First-principles data

When Rb2NpCl8 in #12 is calculated with r²SCAN+U, the magnetisation is 0.074 T.
We ran DFT (r2SCAN) on Hf3Ti2Ir3 in #193 and found that its states at the Fermi level per eV per atom of its element (Hf 5d) is 0.87, its states at the Fermi level per eV per atom of its element (Ti 3d) is 1.26 and its states at the Fermi level per eV per atom of its element (Ir 5d) is 0.24.
When C7H10ClN in #29 is calculated with r²SCAN+rVV10, the electron mass (along c) is 1.5 m_e and the electron mass (along b) is 2.0 m_e.
We ran DFT (r2SCAN) on Gd2Ni12P7 in #174 and found that its formation energy is -0.8 eV per atom.
We ran DFT-PBEsol on GaAl3N2P2 in #156 and found that its lowest optical phonon at the zone centre (negative if imaginary) is 73.24 cm⁻¹.
When Mg14ZnCoO16 in #47 is calculated with r²SCAN+U shifted to the HSE06 gap, the refractive index at long wavelengths is 1.72, the electronic permittivity is 2.97, the refractive index at 589 nm is 1.74, the birefringence at long wavelengths is 0.011, the birefringence at 589 nm is 0.013 and the Abbe number is 60.
When Tl2PuSe3 in #11 is calculated with r²SCAN+rVV10, the magnetic moment is 0.0 μB per atom.
When interstitial Li in SiC in P3m1 (in the growth that favours it most) is calculated with r²SCAN with HSE06 band edges, the formation energy with Fermi level in mid gap is 1.23 eV.
When MgCd2Se3 in #164 is calculated with DFT (r2SCAN), the formation energy is -0.9 eV per atom.
We ran r²SCAN+rVV10 on Rb2N2Cl in #12 and found that its volume is 27 Å³ per atom.
We ran DFT (r2SCAN) on Na3AsS3 in P213 and found that its formation energy is -1.0 eV per atom.
We ran DFT (r2SCAN) on Fe2Sb3Se in Pm and found that its states at Fermi level with spin-orbit coupling is 0.37 per eV per atom.
We ran DFT-PBEsol on Ti4CoCu3 in #25 and found that its volume is 14 Å³ per atom.
We ran PBEsol+DMFT on CaNi2Al in #166 and found that its largest lasting moment of a d shell in the paramagnet is 0.054 μB, its largest instantaneous moment of a d shell is 0.927 μB and its mass enhancement of the quasiparticles is 1.212.
When Sr3BiO6 in P21/c is calculated with DFT (r2SCAN), the volume is 16 Å³ per atom.
When CoCuAl4 in #12 is calculated with hybrid DFT (HSE06), the density of states within about 0.2 eV of the Fermi level is 0.211 states/eV per atom.
We ran hybrid DFT (HSE06) on a disordered solid solution of AlNb0.5Ta0.5O4 in #12 and found that its calculated band gap is 5.3 eV.
We ran HSE06 + SOC on n-type conduction in chalcopyrite ZnSiSb2 and found that its Seebeck coefficient at 600 K (doping 1e+18 per cm³) is -625 μV/K, its Seebeck coefficient at 600 K (doping 1e+19 per cm³) is -428 μV/K, its Seebeck coefficient at 600 K (doping 1e+20 per cm³) is -238 μV/K and its Seebeck coefficient at 600 K (doping 1e+21 per cm³) is -93 μV/K.
We ran BEEF-vdW on Ni3Ti-type HfPd3 and found that its formation energy is -0.8 eV per atom. Measurements on it find a formation enthalpy of -354 kJ/mol, or -0.917 eV per atom.
When ScOs2Ge2 in #139 is calculated with hybrid DFT (HSE06), the density of states within about 0.2 eV of the Fermi level is 0.448 states/eV per atom.
When K2Pt8P in #38 is calculated with DFT-PBEsol, the formation energy is -0.2 eV per atom.
We ran DFT (r2SCAN) on BaAmF5 in #15 and found that its magnetic moment is 0.0 μB per atom.
When SrZrSbAsO8 in #8 is calculated with HSE06+BSE, the binding energy of the lowest direct exciton is 1.367 eV, the energy of the lowest bright exciton is 3.415 eV and the refractive index at 589 nm with excitons is 1.902.
When CsNa3Pb4Cl12 in #204 is calculated with r²SCAN+rVV10, the volume is 30 Å³ per atom.
We ran DFT (r2SCAN) on BaCaLaBiO6 in #134 and found that its quadrupole coupling size (Ca) is 0.947 MHz, its highest NQR line (Ca) is 0.198 MHz, its field gradient Vzz (Bi) is -8.11 ×10²¹ V/m², its field gradient's asymmetry (Bi) is 0.06, its quadrupole coupling size (Bi) is 82.8 MHz and its highest NQR line (Bi) is 13.8 MHz.
When a pair made of In incorporated on the Ga sublattice and C incorporated on the O sublattice in monoclinic Ga2O3 is calculated with PBE0, the binding energy (positive if they attract) (C_O(+3) + In_Ga(0) → C_O–In_Ga(+3)) is -0.10 eV, the binding energy (positive if they attract) (C_O(0) + In_Ga(0) → C_O–In_Ga(0)) is -0.18 eV, the binding energy (positive if they attract) (C_O(-1) + In_Ga(0) → C_O–In_Ga(-1)) is -0.23 eV and the binding energy (positive if they attract) (C_O(-2) + In_Ga(0) → C_O–In_Ga(-2)) is -0.04 eV.
When Y2Pd3GaSi4 in #115 is calculated with DFT (r2SCAN), the reflectance (450 nm) is 47 %, the reflectance (550 nm) is 48 %, the reflectance (633 nm) is 49 % and the reflectance (650 nm) is 50 %.
When Ru2TiIn in #123 is calculated with DFT (r2SCAN), the nearest neighbours (Ru–Ti) is 2.65 Å and the nearest neighbours (Ru–In) is 2.79 Å.
We ran DFT (r2SCAN) on Li2BiCu4O8 in #139 and found that its formation energy is -1.0 eV per atom.
We ran DFT (r2SCAN) on the CsSb2F7 (1 1 -1) surface in #15 (outermost layer F, subsurface F) and found that its surface energy is 0.1 J/m².
We ran DFT (r2SCAN) on D03 Cu3Al and found that its interband ε2 (3 eV) is 13 and its interband ε2 (5 eV) is 6.0.
When the cadmium telluride (110)–dysprosium interface is calculated with DFT (r2SCAN), the interface energy is -2.11 J/m².